First-principles data

Crystal, Symmetry, Case, Method, Atomic volume [Å³ per atom], lab value
MoSi2-type Zr2Cu, -, -, rev-vdW-DF2, 19.1, volume = 19.33 Å³/atom (diffraction)
delafossite copper indium oxide, -, -, BLYP, 15.1, volume = 13.60 Å³/atom (diffraction)
RbTlO2, "R-3m, no. 166", -, DFT (r2SCAN), 16.8, -
AlIn3N4, P-43m, -, PBE+D3, 14.2, -
CdVF4, "P2/c, no. 13", -, r2SCAN+U, 13.6, -
LiZnN, F-43m, at 15 GPa, DFT (r2SCAN), 8.8, LiZnN (F-43m) at ambient pressure: volume = 9.67 Å³/atom (diffraction)
hcp silver, "P6_3/mmc, no. 194", -, PBE+rVV10L, 17.4, volume = 17.81 Å³/atom (diffraction)
Y3BiTe3, "R3m, no. 160", -, DFT (PBE), 35.4, -